DFT results

| Crystal | Space group | System | measured | Functional | Remark | Result |
|---|---|---|---|---|---|---|
| CsZnAlF6 | Imma, no. 74 | - | - | DFT (r2SCAN) | - | electric field gradient V_zz at Cs -0.84 ×10²¹ V/m²; (V_xx − V_yy)/V_zz at the Cs site 0.37; Cs NQCC (absolute value) 0.069 MHz; highest nuclear quadrupole resonance frequency of cesium 0.015 MHz; electric field gradient V_zz at Zn -3.49 ×10²¹ V/m²; (V_xx − V_yy)/V_zz at the Zn site 0.19 |
| dimolybdenum nitride | R-3m, no. 166 | at 8 gigapascals | - | PBEsol+DMFT | - | maximum long-time d-shell magnetic moment in the paramagnetic phase 0.100 μB; maximum instantaneous local moment of a d shell 1.736 μB; quasiparticle mass enhancement 1.126 |
| K2Cu2SeTe | P-6m2, no. 187 | - | - | hybrid DFT (HSE06) | - | calculated direct band gap 0.833 eV |
| Ca3Pt3Ga8 | C2/m, no. 12 | - | - | DFT (r2SCAN) | - | stiffness matrix element C11 132 GPa; stiffness matrix element C12 64.0 GPa; stiffness matrix element C13 57.5 GPa; stiffness matrix element C22 152 GPa; stiffness matrix element C23 73.7 GPa; stiffness matrix element C33 157 GPa |
| monoclinic hafnia | P2_1/c, no. 14 | Ta-N pair (Ta_{Hf}–N_{O}) | - | hybrid DFT (HSE06) | - | (+3/0) level relative to the valence band maximum 1.41 eV; (+3/0) level's depth below the conduction band minimum 4.28 eV; (0/-1) level relative to the valence band maximum 5.02 eV; (0/-1) level's depth below the conduction band minimum 0.66 eV; (-1/-2) level relative to the valence band maximum 5.52 eV; (-1/-2) level's depth below the conduction band minimum 0.17 eV |
| Mg5Se4S | Immm, no. 71 | mobile electrons | - | HSE06 + SOC | - | thermopower at 900 K for a doping level of 1e+18 cm⁻³ -576 μV/K; thermopower at 900 K for a doping level of 1e+19 cm⁻³ -378 μV/K; thermopower at 900 K for a doping level of 1e+20 cm⁻³ -190 μV/K |
| Fe2AuCo2NiGa2 | P-4m2, no. 115 | - | - | DFT-PBEsol | - | N(E) within ~0.2 eV of E_F 0.768 states/eV per atom; spin polarization ratio near the Fermi energy -45.57 %; Voigt–Reuss–Hill shear modulus 62.28 GPa; Hill-averaged Young's modulus 167.8 GPa; C11 233.5 GPa; C12 142.7 GPa |
| Bi2Se3O10 (110) on BaS (100) | - | - | - | r²SCAN+rVV10 with HSE06 band edges | - | valence band step from BaS to Bi2Se3O10 -1.93 eV; conduction band step from BaS to Bi2Se3O10 -0.306 eV |
| KAlH4P4O14 | P-1, no. 2 | - | - | r²SCAN+rVV10 | - | shortest H–O distance 1.01 Å; shortest P–O distance 1.50 Å; shortest Al–O distance 1.88 Å; shortest K–O distance 2.69 Å |
| InNb2F11 | Ibam, no. 72 | - | - | DFT (r2SCAN) | - | electron DOS mass m_de 6.2 m_e; effective conduction band density of states (300 K) 3.9e+20 cm^-3; energy separation to the next conduction band 0.00 eV; effective mass of a hole (m*_h) 4.3 m_e; valence-band density-of-states effective mass 4.9 m_e; valence-band effective DOS at room temperature 2.7e+20 cm^-3 |
| Pb3Sn2O7 | R-3c, no. 167 | - | - | DFT-PBEsol | - | E_form -1.3 eV per atom |
| Ag2HfTe3 | P21/m | - | - | r²SCAN+rVV10 | - | stiffness matrix element C46 8.2 GPa |
| corundum-type titanium(III) oxide | - | - | band gap 0.1 eV | hybrid DFT (HSE06) | doubtful | calculated bandgap energy 1.1 eV |
| AuCu3-type ThSn3 | Pm-3m, no. 221 | - | density 9.3 g/cm³ (L12, 298 K, X-ray powder diffraction) | DFT (r2SCAN) | - | shear modulus G 28.6 GPa; Young's modulus E 76.1 GPa; lateral contraction ratio ν 0.33; theoretical density 9.15 g/cc; hydrostatic bulk modulus 74.2 GPa; universal elastic anisotropy index 0.84 |
| tungsten aluminum boride | Cmcm, no. 63 | - | - | DFT-PBEsol | - | E_form -0.3 eV per atom |
| W4NbMo5 | P4/mmm, no. 123 | keeping the Ta4NbMo5 lattice | - | DFT (r2SCAN) | doubtful | N(E) within ~0.2 eV of E_F 0.561 states/eV per atom |
| chalcopyrite magnesium silicon phosphide | I-42d, no. 122 | - | band gap 2.34 eV (chalcopyrite, UV-vis-NIR transmittance) | B3LYP | - | calculated smallest direct gap 2.75 eV |
| EuAu3In3 | Pmmn | - | - | DFT (r2SCAN) | - | Fermi-level density of states 0.41 per eV per atom |
| Ni2InGe | P2_1/m, no. 11 | - | - | DFT (r2SCAN) | - | In NQCC (absolute value) 148 MHz; highest nuclear quadrupole resonance frequency of indium 24.2 MHz; electric field gradient V_zz at Ge -9.80 ×10²¹ V/m²; (V_xx − V_yy)/V_zz at the Ge site 0.26; Ge NQCC (absolute value) 46.4 MHz; highest nuclear quadrupole resonance frequency of germanium 7.69 MHz |
| ZrIrCu | Cmcm | - | - | optB88-vdW | - | E_form -0.6 eV per atom |
| Ta2Se | P4/nmm, no. 129 | - | - | r²SCAN+rVV10, for the best-conducting or the mean polarisation | above a zero of ε1 at 0.88 eV that is too damped to count | E_pl of the lowest plasmon mode (best-conducting or average polarization) 21.89 eV |
| C11H9F2N5OS | P-1, no. 2 | - | - | r²SCAN+rVV10 shifted to the HSE06 gap | - | calculated optical absorption onset relative to E_g 0.02 eV; direct optical absorption onset E_onset at 10 μm⁻¹ 2.65 eV; optical absorption coefficient for vertical transitions at a wavelength of 589 nm 0.00 per μm; ideal solar cell efficiency for a 0.5 μm thick absorber with direct absorption only 10.1 % |
| Rb4Th2(P2Se6)3 | P-1 | F on Se's site, site 2i at 0.27 0.03 0.98, in the growth that favours it most | - | r²SCAN+rVV10 with HSE06 band edges | - | formation energy at the VBM for charge state +1 0.42 eV; formation energy at the VBM for charge state -1 3.05 eV |
| CsW3Br3Cl4 | R3, no. 146 | - | - | DFT (r2SCAN) | - | shear modulus G 4 GPa; Young's modulus E 10 GPa |